Hf₂Sb₂S₇ [Imm2] by r2SCAN+rVV10 (remark: has imaginary modes; without LO-TO splitting) => ω_max(Γ) 377 cm^-1
InGaBAlP₄ [Pm] by DFT-PBEsol (remark: without LO-TO splitting) => ω_max(Γ) 625 cm^-1
BiMoF₆ [R3̄] by r2SCAN+U (remark: without LO-TO splitting) => ω_max(Γ) 560 cm^-1
TaNbPt₄Al₆ [I4/mmm] by PET-OMat-S (machine-learned potential) (remark: without LO-TO splitting) => ω_max(Γ) 330 cm^-1
AlB2-type hafnium diboride [P6/mmm] by WC (remark: without LO-TO splitting) => ω_max(Γ) 815 cm^-1
BaSrPdGa [R3m], pressurized to 6 GPa by hybrid DFT (HSE06) (remark: without LO-TO splitting) => ω_max(Γ) 160 cm^-1
LaCN2Br [P21/m], on the lattice of LaCN2Cl by DFT (r2SCAN) (remark: without LO-TO splitting) => ω_max(Γ) 2074 cm^-1
ZrNbMoN₃ [P6₃22] by DFT-PBEsol (remark: without LO-TO splitting) => ω_max(Γ) 581 cm^-1
Ga₂AsSb [P3m1], pressurized to 4 GPa by GAM (remark: without LO-TO splitting) => ω_max(Γ) 249 cm^-1
Ba₂Pt₆AlP [R3̄m] by MACE-MPA-0 (machine-learned potential) (remark: without LO-TO splitting) => ω_max(Γ) 337 cm^-1
BaZn₂F₆ [C2/m] by DFT (r2SCAN) (remark: has imaginary modes; without LO-TO splitting) => ω_max(Γ) 462 cm^-1
Mg₂Cd₂SeS₃ [P1] by DFT-PBEsol (remark: without LO-TO splitting) => ω_max(Γ) 353 cm^-1
LaCo₂Sn₂B [P4/mmm] by DFT-PBEsol (remark: doubtful: it relaxed to a cell whose proportions differ from the given one's by over 8%; without LO-TO splitting) => ω_max(Γ) 416 cm^-1
CaYC₄ [Cmmm], uniaxial strain ε = +3% along [001] by PET-MAD-S 1.6 (machine-learned potential) (remark: without LO-TO splitting) => ω_max(Γ) 1843 cm^-1
Zr₂Ni₃ [Cmce] by DFT-PBEsol (remark: without LO-TO splitting) => ω_max(Γ) 364 cm^-1
Cu₂ZnSiSe₂S₂ [Fmm2] by DFT (r2SCAN) (remark: without LO-TO splitting) => ω_max(Γ) 458 cm^-1
HfRuTe [F-43m] by WC (remark: without LO-TO splitting) => ω_max(Γ) 208 cm^-1
MgHg6Te7 [R3m], -0.8% uniaxial strain along [0001] by PET-MAD-S 1.6+D3(BJ) (machine-learned potential) (remark: without LO-TO splitting) => ω_max(Γ) 269 cm^-1
Sr₂Zn(BO₃)₂ [C2/m] by DFT (r2SCAN) (remark: without LO-TO splitting) => ω_max(Γ) 1265 cm^-1
Hg₂Te₂Se₃S [Cm], +0.75% equibiaxial strain in (001) by r2SCAN+D3(BJ) (remark: without LO-TO splitting) => ω_max(Γ) 306 cm^-1
Sc₂GeSe [R3̄m], under +2.25% shear between [0001] and [11̄00] by DFT (LDA) (remark: without LO-TO splitting) => ω_max(Γ) 273 cm^-1
In₄PAs₂Sb [R3m] by MACE-MPA-0 (machine-learned potential) (remark: without LO-TO splitting) => ω_max(Γ) 296 cm^-1
MgAs₂O₆ [P3̄1m] by DFT (r2SCAN) (remark: without LO-TO splitting) => ω_max(Γ) 753 cm^-1
cubic copper nitride, +2.25% equibiaxial strain in (001) by PBEsol+U (remark: without LO-TO splitting) => ω_max(Γ) 718 cm^-1 [experiment: Cu3N (cubic anti-ReO3, Pm-3m): highest zone-centre phonon = 629.1 cm⁻¹ (film, FTIR reflectivity and transmissivity)]